Calculated properties

Nb3B3C in Cmcm; DFT (r2SCAN); resistivity times mean free path along worst axis: 41.0 ×10⁻¹⁶ Ω m²
AgBa on amorphous Al2O3; DFT (r2SCAN) (remark: a learned potential made the glass); work function of the parted electrode: 2.35 eV; unrelaxed work of separation: 2.03 J/m²
NaCrSeS in R3m; DFT (r2SCAN); mean electron effective mass: 0.65 m_e
2H-tungsten ditelluride in P6_3/mmc, holes; HSE06 + SOC; Seebeck coefficient at 600 K (doping 1e+18 per cm³): 556 μV/K; Seebeck coefficient at 600 K (doping 1e+19 per cm³): 359 μV/K; Seebeck coefficient at 600 K (doping 1e+20 per cm³): 172 μV/K; Seebeck coefficient at 600 K (doping 1e+21 per cm³): 55 μV/K
C16H8Cl2Cu2N4O2 in P-1; hybrid DFT (HSE06); computed least direct gap: 1.02 eV; computed band gap with spin-orbit coupling: 0.80 eV
BaSb2 in P21/m, holes; r2SCAN + SOC (remark: The undoped crystal's own electrons and holes change the coefficient by 10 μV/K or more up to 10²⁰ per cm³ at 300 K, up to 10²⁰ at 600 K and up to 10²⁰ at 900 K, and the second set's often at heavier doping and lower temperature too. Those values, of which some even have their sign reversed, hang on the overlap, and on giving electrons and holes the same relaxation time. r2SCAN can close a real gap); Seebeck coefficient at 600 K (doping 1e+18 per cm³): -35 μV/K; Seebeck coefficient at 600 K (doping 1e+19 per cm³): -30 μV/K; Seebeck coefficient at 600 K (doping 1e+20 per cm³): 17 μV/K; Seebeck coefficient at 600 K (doping 1e+21 per cm³): 32 μV/K
c-boron nitride, C substituting for N, in the growth that favours it most; r2SCAN with HSE06 band edges (remark: further charges may be stable); formation energy with Fermi level at valence band top (charge +2): 3.21 eV; formation energy with Fermi level at valence band top (charge +1): 2.52 eV; formation energy with Fermi level at valence band top (charge 0): 2.31 eV; formation energy with Fermi level at valence band top (charge -1): 3.63 eV
PbHfS3 in Pm-3m; SevenNet-0 (machine-learned potential); volume: 24.2 Å³/atom; vs observed: PbHfS3 (Pnma): volume = 23.40 Å³/atom (diffraction)